formula, symmetry, system, measured, theory, remark, result
ZnCdS (Zn content 62.5%)/ZnSe interface on Zn0.625Cd0.375S(110), -, -, -, HSE06+SOC, -, E_c(ZnSe) - E_c(Zn0.625Cd0.375S) 0.323 eV; E_v(Zn0.625Cd0.375S) - E_v(ZnSe) -0.724 eV; calculated energy gap of Zn0.625Cd0.375S 2.735 eV; calculated energy gap of ZnSe 2.334 eV
Al2CuNaO4, No. 166, 1 + 1 superlattice, -, GAM, -, mean atomic volume 9.8 Å³/atom
CsHgPu2Cl8, P2/m, -, -, HSE06, -, calculated minimum direct band gap 0.16 eV
WC-type zirconium monosulfide, No. 187, -, ZrS (P4/nmm): volume = 19.88 Å³/atom (diffraction), HSE06, -, mean atomic volume 17.6 Å³/atom
TiFe4Pt, F-43m, -, -, r²SCAN, -, volume magnetization μ_0M 1.40 T; spin polarization of the density of states at the Fermi level -74 %
B3C20Li3, No. 223, -, -, r²SCAN, -, total magnetic moment per atom 0.00 μB/atom
F4H6N2Si, No. 14, -, -, r²SCAN+rVV10 shifted to the HSE06 gap, -, zero-frequency electronic refractive index 1.42; clamped-ion dielectric permittivity ε(∞) 2.01; n(589 nm) 1.42; long-wavelength birefringence 0.020; optical birefringence at 589 nm 0.020; Abbe coefficient 110
Ni2Y, No. 191, -, -, r²SCAN, -, reflectivity for light of wavelength 450 nm 58 %; reflectivity for light of wavelength 550 nm 59 %; reflectivity for light of wavelength 633 nm 57 %; reflectivity for light of wavelength 650 nm 56 %
MgNY3, No. 221, "neutral vacant magnesium site, 40-atom cell, from the pure elements", -, SevenNet-0 (machine-learned potential), -, energy of formation 0.64 eV
Bi2WO6, Cmc21, -, -, r²SCAN, -, electric field gradient V_zz at Bi -47.1 ×10²¹ V/m²; η_Q(Bi) 0.24; Bi quadrupolar coupling magnitude 480 MHz; highest Bi NQR frequency 79.7 MHz; electric field gradient V_zz at W -38.2 ×10²¹ V/m²; η_Q(W) 0.18
Ca3ZrSi2O9, P21/c, -, "static permittivity = 10.6 (cuspidine, ceramic, microwave frequency)", r²SCAN+D3, -, ε(0) 11.4
potassium azide, No. 166, -, "KN3 (I4/mcm): electronic permittivity = 2.3, size of the birefringence = 0.14 (at 589 nm, approximate value)", PBEsol, -, lowest zone-center optical phonon frequency (negative if imaginary) 125.5 cm⁻¹; ε_∞ (isotropic average) 2.227; isotropically averaged refractive index n(λ → ∞) 1.492; optical anisotropy Δn (n_e − n_o) 0.382
CaTa2O6, C2/m, -, CaTa2O6 (Pnma): volume = 12.41 Å³/atom (diffraction), PBEsol, -, mean atomic volume 13.7 Å³/atom
Ag2AlZn, No. 25, -, -, r²SCAN, -, "ħω_p (intraband, unscreened) 7.96 eV; lowest bare plasma energy over all polarisations 7.22 eV; position of the lowest plasmon resonance 9.04 eV; −Re(ε)/Im(ε) at a wavelength of 633 nm 1.1; absorptance averaged over the solar spectrum in the opaque limit 22 %; luminous transmittance T_lum for a 10 nm thin film 23 %"
R3m NiS(11-20) on C2/m Y2Si2O7(110), -, -, -, r²SCAN+rVV10 with HSE06 band edges, this method failed a lab check: a barrier's change between two metals on one substrate, barrier height Φ_Bn 3.03 eV; barrier height Φ_Bp 3.58 eV
CaSb2HfO6, R3, -, -, r²SCAN, doubtful, harmonic average of the effective mass of holes over crystal directions 2.381 m0; arithmetic mean of the Voigt and Reuss shear moduli 25.13 GPa; E_VRH 67.01 GPa; elastic stiffness coefficient c11 141.1 GPa; elastic stiffness coefficient c12 80.97 GPa